Simulation summary

Cu3PO4 (P-43n) / r2SCAN+U / theoretical density: 5.46 g/cm3 / energy above the convex hull of competing phases: 86 meV per atom
Cd5Bi3O12 (40-41) (R-3) / r2SCAN / work function φ: 5.86 eV
ZrHf7O16 (P1), Nb dopant on a Hf site, site 1a: 0.02 0.02 0.5 / r2SCAN with HSE06 band edges / (0/−) CTL above the VBM: 4.21 eV
RbGeSbTe3 (P21/m) / r2SCAN+rVV10 / magnitude of CQ(Ge): 32.4 MHz / maximum germanium nuclear quadrupole resonance (NQR) frequency: 5.38 MHz / electric field gradient Vzz at Sb: 2.38 ×10²¹ V/m² / ηQ(Sb): 0.81 / magnitude of CQ(Sb): 31.3 MHz / maximum antimony nuclear quadrupole resonance (NQR) frequency: 8.53 MHz
Ag2In4BiSbSe4 (C222) / PET-MAD-S 1.6+D3(BJ) (machine-learned potential) / G_VRH: 12.20 GPa / isotropic Young's modulus in the Voigt–Reuss–Hill (VRH) scheme: 33.66 GPa / VRH Poisson's ratio: 0.380 / vL (polycrystal): 3.224 km/s / speed of sound (shear waves, polycrystal): 1.419 km/s / ΘD (elastic): 153.2 K
HgTl2SiSe4 (I-42m) / r2SCAN+rVV10 shifted to the HSE06 gap / computed optical absorption onset relative to Eg: 0.64 eV / optical absorption edge at 10 μm⁻¹ (direct transitions only): 2.27 eV / α_direct at λ = 589 nm: 4.5 per μm / ideal solar conversion efficiency of a 0.5 micron thick PV cell without phonon-assisted absorption: 15.2 %
AlLiSe2 (Pna2_1) / perturbation theory (r2SCAN) / clamped-ion permittivity ε∞ used for AMSET transport calculations: 4.5
RuHf11 (Immm) / PET-OMAD-S (machine-learned potential) / lowest zone-center optical phonon frequency (negative if imaginary): 17.84 1/cm
Zn2Cu3Ca4P5 (P6_3/mmc) / r2SCAN+rVV10 / incompressibility: 81 GPa
CuMg2(PO4)2 (P-1) / r2SCAN + spin-orbit coupling / total spin magnetisation (μ₀M_spin): 0.08 T
Ga4BaO7 (Pmn2_1), K dopant on a Ba site / r2SCAN with HSE06 band edges (remark: further charges may be stable) / ZPL energy for electron capture by the 0 charge state: 3.19 eV / Franck-Condon shift dFC for capture of an electron by a center of charge 0: 1.16 eV / mean energy of the phonons coupled to electron capture by a center of charge 0: 54 meV / S (Huang–Rhys, lower bound) for e⁻ capture at q = 0: 21.6 / classical electron capture barrier for charge state 0: 0.89 eV / luminescence band maximum for radiative capture of an electron by the defect with charge 0: 2.03 eV
CdTe, Na–vacancy defect pair (Na_Cd–v_Te) / r2SCAN / (+/−) CTL above the VBM: 0.92 eV
BiPbPtO6 (P312), +2.4% (0001) biaxial strain / r2SCAN+rVV10 / D(E) averaged from about 0.2 eV below to about 0.2 eV above EF: 0.318 states/eV per atom
ZnTi2N MAX phase, (0001) in-plane biaxial strain of +2%, no out-of-plane cell relaxation / r2SCAN / D(E) averaged from about 0.2 eV below to about 0.2 eV above EF: 0.443 states/eV per atom / E(ε) − E(0): 12.31 meV per atom / average in-plane stress (tensile positive): 7.411 GPa
Hf3Mn2S8 (C2/m), 600 K / r2SCAN / median free path of the heat carriers: 31 nm / κ-weighted median phonon speed: 2.3 km/s / median lifetime of heat-carrying phonons: 11 ps
Cu4Ni4Ca3 (I-43m) / r2SCAN / ΔHf: -0.06 eV per atom
TiRa2Si2O8 (P4bm), temperature: 300 / HSE06 / c-axis lattice thermal conductivity at room temperature from the Boltzmann transport equation with HSE06: 0.99 W/(m·K)
Sc3AsS3 (110) (Pm-3m) / r2SCAN / surface ionization potential (IP): 4.78 eV
Ga3In5 (Cmmm) / r2SCAN / reflectance (λ = 450 nm): 91 % / reflectance (λ = 550 nm): 91 % / reflectance (λ = 633 nm): 91 % / reflectance (λ = 650 nm): 91 %
HgMg3Se4 (P-43m) / PET-MAD-S 1.6 (machine-learned potential) / lowest zone-center optical phonon frequency (negative if imaginary): 43.13 1/cm / lattice thermal conductivity (κxx + κyy + κzz)/3 at room temperature: 3.639 W/(m·K) / isotopically pure lattice thermal conductivity κ_pure at room temperature, averaged over x, y and z: 3.750 W/(m·K)
anticotunnite Li2O / HSE06 / computed E_gap: 7.54 eV; vs experiment: Li2O (Fm-3m): optical gap = 6.6 eV (optical absorption)
SO2Cl2 (Fdd2) / rev-vdW-DF2 / mean atomic volume: 21.0 Å3/atom
amorphous Si76Al24 oxynitride with 43% N / r2SCAN with HSE06's shift (remark: a learned potential made the glass) / computed Tauc-plot optical bandgap: 5.499 eV / index of refraction (n) for 633 nm light: 1.774
Ge5C3 (Cm), -1% (001) biaxial strain / GFN1-xTB (tight binding) / computed E_gap: 0.00 eV